{"compound": "purple plague (AuAl2)", "space_group": "Fm-3m, #225", "system": "pH: 7", "method": "a Pourbaix diagram (r2SCAN, with tabulated energies of ions and oxides)", "energy above the Pourbaix hull at pH = 7 and E = 1.23 V [eV atom⁻¹]": 5.01, "fraction of atoms, not counting oxygen and hydrogen, that pass into solution or the gas phase at pH 7 and a potential of 1.23 V [%]": 0.00}